At the anisotropic Eliashberg theory in r2SCAN level, cubic H6 Na1 Ru1 Th1 [No. 216] shows an anisotropic Eliashberg Tc (r2SCAN) of 0.5 K.
According to r²SCAN, orthorhombic Cu1 Lu1 Pb1 S1 Se2 [No. 63] has an atomic volume of 22.4 Å3/atom.
At the HSE level, tetragonal F4 Tl2 Zn1 [No. 139] shows a computed E_gap of 4.91 eV.
At the HSE level, KCa4(BO3)3 [Amm2] shows a computed minimum direct band gap of 6.29 eV.
At the r2SCAN+rVV10 level, rhombohedral Hg1 O2 Pb1 [No. 166] shows a heat of formation of -0.76 eV atom⁻¹.
At the r²SCAN level, hexagonal As1 Ge1 H3 O6 [No. 173] shows a theoretical density of 4.16 g/cm³, an energy above the lowest-energy combination of other phases of 34 meV atom⁻¹ and an E_coh of 4.08 eV atom⁻¹.
At the r²SCAN level, wolframite-type ScTaO4 [P2/c] shows an atomic volume of 11.7 Å3/atom.
At the r2SCAN+rVV10, averaged at 300 K level, KGe2I5 [I4/mcm] shows a ⟨mh*⟩ of 1.80 m_0.
At the optB86b-vdW level, MoI2F6 [Fmmm] shows a heat of formation of -1.96 eV atom⁻¹.
According to GGA-PBEsol, Tl displaced from its lattice site in InP at −1.6% strain has an E_f(FP) of 4.65 eV and an Ω_rel (pair) of -12.8 Å³.
At the DFT-LDA level, monoclinic Na1 O5 P1 Sn1 [No. 15] shows a heat of formation of -2.33 eV atom⁻¹.
At the r2SCAN, from the optical spectrum level, rhombohedral Sb2 Sn1 Te1 [No. 166] shows a free-carrier plasma energy of 2.54 eV.
According to GGA-PBE, beta-KBiS₂ (fixed TlBiS₂ cell) has an average electron effective mass of 0.25 m_0.
At the r²SCAN level, ilmenite-type TiSnO₃ [No. 148] shows a computed Kane energy EP of the lowest direct interband transition of 0.84 eV and a computed energy of the absorption threshold above the fundamental gap of 0.43 eV.
At the WC level, MgHfSi [P63/mmc] shows a wavenumber of the lowest-lying optical phonon at the Brillouin zone centre (negative if imaginary) of 99.94 1/cm.
According to GGA-PBEsol, hexagonal K1 P1 Sn1 [No. 186] (remark: doubtful) has a relative permittivity εr (electronic contribution, averaged over directions) of 9.210 and a n_avg (long-wavelength limit, mean over directions) of 3.035.
At the GGA-PBEsol level, monoclinic NaN₃ shows a wavenumber of the lowest-lying optical phonon at the Brillouin zone centre (negative if imaginary) of 122.0 1/cm.
According to PET-OMAD, quasi-harmonic to first order (on a structure that the potential relaxed and DFT didn't), Rh2Te3 [R-3] has an orientationally averaged coefficient of linear thermal expansion α at 300 K from a machine-learned interatomic potential of 10.4 10⁻⁶/K, a linear thermal expansion coefficient along the a axis at 300 K from a machine-learning potential of -4.1 10⁻⁶/K, a linear thermal expansion coefficient along the b axis at 300 K from a machine-learned potential of -4.1 10⁻⁶/K and a linear thermal expansion coefficient αc at 300 K calculated with a machine learning interatomic potential of 39.3 10⁻⁶/K.
According to GGA-PBE, AlB2-type ZrB₂ [No. 191] (ε_[112̄0] = +0.8%, uniaxial) has an average DOS within approximately ±0.2 eV of the Fermi level of 0.100 states/eV per atom, a total energy per atom referenced to zero strain of 1.029 meV atom⁻¹ and a uniaxial stress (+ tensile, − compressive) of 4.193 GPa.
According to GGA-PBE, orthorhombic Cr1 S3 Si1 [No. 64] has a theoretical density of 2.65 g/cm³, an energy above the lowest-energy combination of other phases of 59 meV atom⁻¹ and an E_coh of 4.20 eV atom⁻¹.
At the r²SCAN level, rhombohedral As1 Ca5 Cl7 [No. 166] shows a net magnetic moment μ of 0.00 μB per atom.
According to r2SCAN+rVV10, α-MnS has an atomic volume of 17.0 Å3/atom. Measurements on it find a volume of 17.82 Å³/atom (diffraction).
At the PBEsol+DMFT at 600 K, paramagnetic level, monoclinic Br2 Cr1 [No. 12] (double counting: following, kelvin: 600) shows a computed energy gap of the paramagnetic state from dynamical mean-field theory of 1.6 eV, a DMFT long-time local moment along one axis in the paramagnetic state, maximum over sites of 4.0 μ_B and a largest single-axis instantaneous local moment from dynamical mean-field theory of 4.06 μ_B.
According to r²SCAN, beta-GaO(OH) has an atomic volume of 7.9 Å3/atom. In the lab, GaO(OH) (Pnma) shows a volume of 8.21 Å³/atom (303 K, diffraction).